First-principles data

Compound & Symmetry & Method & Result & observed \\
\hline
YIrGaAl$_{4}$ & P4/mmm & r2SCAN & elastic constant (C11) 231 GPa; elastic constant (C12) 37.0 GPa; elastic constant (C13) 51.9 GPa; elastic constant (C33) 206 GPa; elastic constant (C44) 69.8 GPa; elastic constant (C66) 53.0 GPa & - \\
Ru$_{2}$Rh$_{2}$Pt & P$\bar{3}$m1 & r2SCAN & elastic constant (C11) 540 GPa; elastic constant (C12) 186 GPa; elastic constant (C13) 171 GPa; elastic constant (C33) 532 GPa; elastic constant (C44) 119 GPa; elastic constant (C14) 19.6 GPa & - \\
VIr$_{3}$Al$_{2}$ & P4/mmm & r2SCAN & elastic constant (C11) 483 GPa; elastic constant (C12) 101 GPa; elastic constant (C13) 193 GPa; elastic constant (C33) 369 GPa; elastic constant (C44) 158 GPa; elastic constant (C66) 130 GPa & - \\
GeSiON$_{2}$ & Cm & r2SCAN & elastic constant (C44) 49.4 GPa; elastic constant (C55) 121 GPa; elastic constant (C66) 63.7 GPa; elastic constant (C15) -1.8 GPa; elastic constant (C25) 2.2 GPa; elastic constant (C35) 0.9 GPa & - \\
KPuP2S7 & P21/c & r2SCAN & elastic constant (C46) 1.7 GPa & - \\
Ti$_{4}$Mo$_{3}$Rh & Pmmm & r2SCAN & elastic constant (C44) 76.6 GPa; elastic constant (C55) 31.6 GPa; elastic constant (C66) 22.2 GPa & - \\
C$_{15}$H$_{10}$F$_{2}$O & P$\bar{1}$ & r2SCAN+rVV10 & elastic constant (C44) 3.2 GPa; elastic constant (C55) 8.9 GPa; elastic constant (C66) 3.7 GPa; elastic constant (C14) 1.2 GPa; elastic constant (C15) 2.9 GPa; elastic constant (C16) 4.7 GPa & - \\
Sr4Sb2O & P21/m & r2SCAN+rVV10 & elastic constant (C11) 54.1 GPa; elastic constant (C12) 14.0 GPa; elastic constant (C13) 21.9 GPa; elastic constant (C22) 49.7 GPa; elastic constant (C23) 15.7 GPa; elastic constant (C33) 80.1 GPa & - \\
La$_{4}$Mg$_{5}$Ge$_{6}$ & Cmc2$_{1}$ & r2SCAN & elastic constant (C44) 41.9 GPa; elastic constant (C55) 47.0 GPa; elastic constant (C66) 53.3 GPa & - \\
TiRu$_{6}$Ga$_{5}$ & Cmmm & r2SCAN & elastic constant (C11) 374 GPa; elastic constant (C12) 139 GPa; elastic constant (C13) 169 GPa; elastic constant (C22) 380 GPa; elastic constant (C23) 170 GPa; elastic constant (C33) 347 GPa & - \\
Y4CoNi3 & Pmm2 & r2SCAN & elastic constant (C11) 104 GPa; elastic constant (C12) 62.4 GPa; elastic constant (C13) 60.3 GPa; elastic constant (C22) 110 GPa; elastic constant (C23) 65.9 GPa; elastic constant (C33) 77.5 GPa & - \\
BaZnB2O5 & C2 & r2SCAN & elastic constant (C11) 130 GPa; elastic constant (C12) 39.7 GPa; elastic constant (C13) 53.6 GPa; elastic constant (C22) 160 GPa; elastic constant (C23) 33.8 GPa; elastic constant (C33) 59.5 GPa & - \\
Ti$_{2}$AgAu & P4mm & r2SCAN & elastic constant (C11) 188 GPa; elastic constant (C12) 120 GPa; elastic constant (C13) 120 GPa; elastic constant (C33) 181 GPa; elastic constant (C44) 90.5 GPa; elastic constant (C66) 103 GPa & - \\
Mg$_{2}$MnAsO$_{6}$ & P1 & r2SCAN+U & elastic constant (C24) 24.9 GPa; elastic constant (C25) 2.0 GPa; elastic constant (C26) 0.5 GPa; elastic constant (C34) 18.1 GPa; elastic constant (C35) -13.8 GPa; elastic constant (C36) 3.9 GPa & - \\
α-ZnP$_{2}$ & P4$_{3}$2$_{1}$2 & r2SCAN & elastic constant (C11) 126 GPa; elastic constant (C12) 56.1 GPa; elastic constant (C13) 49.0 GPa; elastic constant (C33) 134 GPa; elastic constant (C44) 49.1 GPa; elastic constant (C66) 67.0 GPa & C11 = 102.1 GPa (single crystal, ultrasonic velocities), C12 = 30.76 GPa (single crystal, ultrasonic velocities), C33 = 115.7 GPa (single crystal, ultrasonic velocities), C44 = 42.85 GPa (single crystal, ultrasonic velocities), C66 = 52.1 GPa (by ultrasound, on a single crystal) \\
Mg$_{5}$CuAu$_{4}$ & P4/mmm & r2SCAN & elastic constant (C11) 109 GPa; elastic constant (C12) 77.7 GPa; elastic constant (C13) 79.9 GPa; elastic constant (C33) 109 GPa; elastic constant (C44) 58.4 GPa; elastic constant (C66) 60.3 GPa & - \\